Task: estimate the r2SCAN with HSE06 band edges result for interstitial Cd in Cd2(SO4)(OH)2 in C2/c (in the growth that favours it most) (remark: further charges may be stable).
Answer: formation energy with Fermi level at valence band top (charge +2) -3.62 eV, formation energy with Fermi level at valence band top (charge +1) 0.06 eV and formation energy with Fermi level at valence band top (charge 0) 3.38 eV

Q: What does hybrid DFT (HSE06) give for rhombohedral MgFe2PdO6 (magnesium iron palladium oxide) in R3, rhombohedral?
A: The electronic permittivity is 6.73, the refractive index is 2.59, the birefringence is 0.062, the reflectance below the gap is 0.197 and the electronic polarisability is 16.2 Å³ per formula unit.

Q: What does DFT (r2SCAN) give for tetragonal Ti2Ni9Ge (titanium nickel germanide) in P4/mmm, tetragonal?
A: The quadrupole coupling size (Ge) is 3.02 MHz and the highest NQR line (Ge) is 0.504 MHz.

Task: estimate the DFT (r2SCAN) result for monoclinic Sr2GeS8O28 in P2_1/c, monoclinic (remark: without LO-TO splitting).
Answer: top optical phonon 1436 cm⁻¹

Q: What does DFT (r2SCAN) give for K4(O2)6Br in Im-3?
A: The mean electron mass is 3.90 electron masses.

Q: What does r2SCAN+rVV10 give for trigonal Ca2GeI6 in P-31m, trigonal?
A: The electron density of states mass is 7.0 m_e, the effective density of conduction states at 300 K is 4.6e+20 per cm³, the distance to the next conduction band is 0.00 eV, the hole mass is 1.4 m_e, the hole density of states mass is 1.8 m_e and the effective density of valence states at 300 K is 5.9e+19 per cm³.

Q: What does DFT (r2SCAN) give for a (12-2)-oriented surface of monoclinic Li6Pd5As (lithium palladium arsenide) in P2/m, monoclinic?
A: The work function is 3.64 eV.

Task: estimate the r2SCAN with HSE06 band edges result for the point defect Fe(i) in orthorhombic HfO2 (hafnium oxide) in Pca2_1, orthorhombic (in the growth environment that most promotes this defect) (remark: further charges may be stable).
Answer: formation energy with Fermi level at valence band top (charge -2) 14.68 eV

Task: estimate the DFT (r2SCAN) result for Ca2Pt2ZnSn3 in Cm.
Answer: bulk modulus 74 GPa

Task: estimate the hybrid DFT (HSE06) result for the point defect Bi(Zr) in a-ZrSiO4 (remark: this method missed its lab check; a learned potential made the glass).
Answer: standard deviation over sites of the vertical level above valence band (charge +1 to 0) 0.32 eV, standard deviation over sites of the vertical level above valence band (charge 0 to +1) 0.24 eV, standard deviation over sites of the vertical level above valence band (charge 0 to -1) 0.30 eV, standard deviation over sites of the vertical level above valence band (charge -1 to 0) 0.05 eV and standard deviation over sites of the vertical level above valence band (charge -2 to -1) 0.40 eV

Task: estimate the r2SCAN+rVV10 result for triclinic C6H6LaNO8S in P-1, triclinic.
Answer: bulk over shear modulus 2.22, longitudinal sound speed 4.85 km/s, transverse sound speed 2.58 km/s, mean sound speed 2.88 km/s, Debye temperature 390 K and minimum lattice thermal conductivity 1.2 W/(m K)

Task: estimate the hybrid DFT (HSE06) result for a (11-20)-oriented surface of rhombohedral intermetallic Y4PdCu2Zn in R-3m, rhombohedral (12.2 Å slab).
Answer: calculated band gap 0.00 eV

Q: What does hybrid DFT (HSE06) give for a (0001)-oriented surface of trigonal Sc6Sn2O (scandium tin oxide) in P-3m1, trigonal (15.3 Å slab)?
A: The calculated band gap is 0.00 eV.

Task: estimate the PET-MAD-S 1.6 (machine-learned potential) result for monoclinic Ag2C2N2SeS in Pm, monoclinic (remark: without LO-TO splitting).
Answer: top optical phonon 2125 cm⁻¹

Task: estimate the r2SCAN+rVV10 result for hexagonal PtSb(10-10)/α-W(110), lattice match 2.
Answer: work of separation 2.97 J/m², shortest distance across 2.60 Å and contact potential -0.384 eV

Q: What does DFT (r2SCAN) give for orthorhombic intermetallic ScWFe in Imma, orthorhombic (remark: metallic, and in good metals electrons carry most of the heat)?
A: The bulk over shear modulus is 2.11, the longitudinal sound speed is 4.91 km/s, the transverse sound speed is 2.64 km/s, the mean sound speed is 2.95 km/s, the Debye temperature is 346 K and the minimum lattice thermal conductivity is 0.88 W/(m K).

Q: What does DFT (r2SCAN) give for hexagonal intermetallic Zr2Ti3Al in P-62c, hexagonal?
A: The volume is 19.0 Å³ per atom.

Q: What does hybrid DFT (HSE06) give for CdZn2Ge3As2P4 in Fdd2?
A: The calculated least direct gap is 1.54 eV.

Task: estimate the hybrid DFT (HSE06) result for monoclinic Sn2BiSb3Te8 in Cm, monoclinic.
Answer: calculated widest gap near the Fermi level 0.605 eV and calculated gap between filled and empty levels 0.605 eV

Q: What does r2SCAN+rVV10 give for Al4Sb3As in P-43m (at 300 K)?
A: The cubic forces at classical thermal displacements percent of harmonic is 16, the four phonon percent of heat carrying phonons scattering is 18 and the tunnelling percent of conductivity is 0.00.

Q: What does r2SCAN+rVV10 give for KRhRuCl6 in P312?
A: The energy above hull is 63 meV/atom, the cohesive energy is 3.50 eV/atom and the density is 3.35 g/cm³.

Task: estimate the r2SCAN+rVV10 result for trigonal Cs3Ag2BiBr8 (cesium silver bismuth bromide) in P-3m1, trigonal.
Answer: field gradient Vzz (Ag) -11.3 ×10²¹ V/m², field gradient's asymmetry (Ag) 0.00, field gradient Vzz (Bi) -0.27 ×10²¹ V/m², field gradient's asymmetry (Bi) 0.00, quadrupole coupling size (Bi) 2.74 MHz and highest NQR line (Bi) 0.457 MHz

Q: What does r2SCAN+rVV10 give for monoclinic ordered Sb2Se1.5S1.5 in P2_1/m, monoclinic?
A: The elastic constant (C44) is 5.6 GPa, the elastic constant (C55) is 15.7 GPa, the elastic constant (C66) is 26.6 GPa, the elastic constant (C15) is 1.0 GPa, the elastic constant (C25) is -0.1 GPa and the elastic constant (C35) is 0.1 GPa.

Task: estimate the DFT (r2SCAN) result for tetragonal intermetallic CoNi2Pt in P4/mmm, tetragonal.
Answer: calculated band gap with spin-orbit coupling 0.00 eV

Task: estimate the MS-PBEl result for tetragonal Mg3BN3 in P4/mmm, tetragonal (at 4 gigapascals).
Answer: volume 10.5 Å³ per atom
Experimentally, Mg3BN3 (P63/mmc) at ambient pressure has a volume of 12.46 Å³/atom (diffraction).

Q: What does hybrid DFT (HSE06) give for S on P's site next to interstitial H in zinc-blende InP in F-43m?
A: The net spin moment (charge +2) is 0 μB and the net spin moment (charge 0) is 0 μB.

Task: estimate the DFT (r2SCAN) result for monoclinic EuAlTaO5 (europium aluminum tantalum oxide) in C2/c, monoclinic.
Answer: magnetisation 0.77 T

Q: What does r2SCAN+rVV10 give for cubic Y4Te3 (yttrium telluride) in I-43d, cubic?
A: The bulk modulus is 74 GPa.

Task: estimate the DFT (r2SCAN) result for orthorhombic intermetallic Fe2PdPt in Cmmm, orthorhombic.
Answer: elastic constant (C44) 100 GPa, elastic constant (C55) 41.7 GPa and elastic constant (C66) 102 GPa

Task: estimate the rev-vdW-DF2 result for Bi8Te3SeS2 in Pm.
Answer: volume 31.9 Å³ per atom

Q: What does DFT (r2SCAN) give for orthorhombic intermetallic FePt in Pmma, orthorhombic?
A: The net moment is 1.81 μB per atom.
In experiments on FePt (L1_0, P4/mmm), the saturation moment per atom is 1.7 μB (approximate value, magnetometry).

Task: estimate the DFT (LDA) result for trigonal intermetallic Nb4W3Mo2 in P-3m1, trigonal.
Answer: calculated band gap 0.00 eV